DFT results

When Ga2 Li1 Ru1 (Fm-3m) is calculated with PBEsol with the coupling to phonons, the linear specific heat coefficient is 6.45 mJ/(mol K²).
We ran r²SCAN+U on Cl3 Mn1 (Cc) and found that its net magnetization is 1.00 Bohr magnetons per atom.
When TiNF (I41md) is calculated with r²SCAN+rVV10, the atomic volume is 12.3 Å^3/atom.
When Al3 Ce1 Pd2 (P6/mmm) is calculated with r2SCAN, the density is 6.63 g/cm³, the E_coh is 4.69 eV per atom and the total DOS at the Fermi energy is 0.587 per eV per atom.
We ran r²SCAN+U on F6 Ir1 Mn1 (P-1) and found that its atomic volume is 13.2 Å^3/atom.
We ran r2SCAN on tetragonal Sr2FeMoO6 (I4/m) and found that its density is 5.73 g/cm³, its energy relative to competing phases is -8 meV/atom, its E_coh is 5.69 eV per atom and its total DOS at the Fermi energy is 0.17 per eV per atom. When Sr2FeMoO6 (I4/m) is measured, the density is 5714 kg/m³, or 5.714 g/cm³ (tetragonal double perovskite).
When C15 ZrZn2 (under uniaxial strain of -3% in the [001] direction, other dimensions fixed) is calculated with r2SCAN (remark: doubtful: the k-mesh, or the interpolation on it, may be too coarse), the electron-phonon mass enhancement parameter λ is 0.908.
When Nb1 O4 W1 (Cmmm) ([010] axis strained uniaxially by -1%) is calculated with LDA, the atomic volume is 11.1 Å^3/atom.
When delta-Al3Ni2 (at p = 2 GPa) is calculated with PBEsol, the average DOS within approximately ±0.2 eV of the Fermi level is 0.260 states/eV per atom, the Drude plasma energy ħω_p averaged over directions is 5.421 eV, the Drude plasma frequency for light polarized in the basal plane is 5.809 eV, the c-axis unscreened plasma energy is 4.548 eV, the ρ × λ (directional average) is 13.29 10⁻¹⁶ Ω m² and the in-plane ρλ product is 11.62 10⁻¹⁶ Ω m².
We ran PBE on Cu1 Se4 Zr4 (P-43m) and found that its density is 6.76 g/cm³, its energy relative to competing phases is 450 meV/atom, its E_coh is 5.08 eV per atom and its total DOS at the Fermi energy is 0.58 per eV per atom.
When Lu1 O2 Rb1 (R-3m) is calculated with r²SCANh, the formation enthalpy is -2.95 eV per atom.
We ran HSEsol on Cs4 S3 Te1 Zn2 (Pmc21) and found that its theoretical min. direct gap is 3.24 eV, its theoretical band gap in the presence of spin-orbit coupling is 3.13 eV, its density is 4.40 g/cm³ and its energy relative to competing phases is 14 meV/atom.
We ran PBE on Ca1 Pd1 Y1 (Pnma) (wavelength: 633, thickness: 10) and found that its smallest principal value of ħω_p is 1.74 eV, its R at 633 nm is 56 %, its Q_LSP (−ε′/ε″) at 633 nm is 0.48, its L* is 76, its CIE a* is 0.00 and its CIE 1976 colour parameter b* is 13.
When Br6 Cs1 Sn1 Tl1 (P42/mmc) is calculated with HSEsol, the theoretical electronic band gap is 2.31 eV.
When Mg2 O6 Sb1 Sc1 (R3) is calculated with r2SCAN, the formation enthalpy is -2.75 eV per atom.
When As1 Na1 Se2 (C2/c) is calculated with r2SCAN, the atomic volume is 25.7 Å^3/atom. When As1 Na1 Se2 (Pc) is measured, the volume is 25.47 Å³/atom (100 K, diffraction).
We ran AM05 on half-Heusler NaZnAs and found that its atomic volume is 20.3 Å^3/atom.
When Cs1 Na2 Nb1 S4 (I-42m) is calculated with G0W0@r²SCAN, the minimum direct gap from r²SCAN-based G₀W₀ is 4.01 eV and the E_g,dir − E_g (G0W0 on r2SCAN) is 0.00 eV.
When K3 P1 (P63/mmc) (start: HSE06) is calculated with G0W0@HSE06, the smallest direct quasiparticle gap from G0W0 on top of HSE06 is 1.30 eV and the minimum direct gap minus fundamental gap (G0W0 on HSE06) is 0.05 eV.
We ran r²SCAN+rVV10 on Br1 Cl1 Gd1 (P63mc) and found that its density is 5.41 g/cm³, its energy relative to competing phases is -4 meV/atom and its E_coh is 4.56 eV per atom.
When In1 P1 S4 (I-4) is calculated with the Bethe-Salpeter equation (on r²SCAN's bands), the BSE binding energy of the lowest singlet exciton is 0.275 eV, the energy of the first bright exciton relative to the lowest singlet exciton is 39 meV, the total oscillator strength per unit volume of the lowest-energy bright exciton is 0.93 per nm³ and the oscillator strength of the first bright exciton along its strongest polarization direction is 2.8 per nm³.
When As1 C1 Hf1 Ti1 (P4/mmm) is calculated with SevenNet-0 (machine-learned potential), the atomic volume is 15.5 Å^3/atom.
When Na1 P3 (R-3m) is calculated with PBEsol, the atomic volume is 30.4 Å^3/atom.
We ran r²SCAN+rVV10 on YOBr3 (Cmc21) and found that its density is 4.28 g/cm³, its energy relative to competing phases is 45 meV/atom and its E_coh is 4.24 eV per atom.
When RhIrAl2 (P4/mmm) is calculated with r2SCAN, the electrical resistivity at 300 K is 5.3 μΩ-cm.
When tetragonal KN3 (temperature: 300, bands: hse06, carriers: holes, doping: 19) is calculated with AMSET (r²SCAN's bands fitted to HSE06's, with spin-orbit coupling), the S (AMSET, p = 10¹⁹ cm⁻³, T = 300 K) is 396 μV K⁻¹, the peak thermoelectric power factor (PF) for holes calculated with AMSET at 300 K is 4.7 μW/(cm K²) and the maximum p-type thermoelectric figure of merit at 300 K (assumed κ_L) is 0.11.
When K2 Se1 (Fm-3m) (at the lattice parameters of K2Te) is calculated with HSE06@PBE, the theoretical electronic band gap is 2.57 eV.
We ran PBE on L12 ScGa3 (Pm-3m) (-2.25% biaxial strain in the (111) plane, other dimensions held) and found that its theoretical electronic band gap is 0.00 eV. As measured, unstrained ScGa3 (Pm-3m) has a band gap of 0 eV (a metal, no gap).
We ran G0W0@r²SCAN on Li1 N1 Sn1 (P63mc) (start: r²SCAN) and found that its minimum direct gap from r²SCAN-based G₀W₀ is 2.58 eV and its E_g,dir − E_g (G0W0 on r2SCAN) is 0.84 eV.
We ran HSE06 on As2 O8 Sb1 Tl1 (P-3) and found that its theoretical min. direct gap is 4.54 eV.
We ran r2SCAN on Ni11 P4 (P1) and found that its minimum directional plasma frequency is 1.85 eV, its max. eigenvalue of the ω_p tensor is 3.21 eV, its ρλ product is 18.9 10⁻¹⁶ Ω m², its (ρλ)_min (best transport axis) is 11.7 10⁻¹⁶ Ω m², its worst-axis ρλ product is 30.8 10⁻¹⁶ Ω m² and its RMS Fermi velocity v_F,rms is 2.20 10⁵ m/s.
When wurtzite GaN (P63mc) (-2.25% biaxial strain in the (0001) plane, other dimensions held) is calculated with LDA, the strain energy per atom is 18.23 meV/atom and the mean biaxial stress (tension positive) is -12.27 GPa.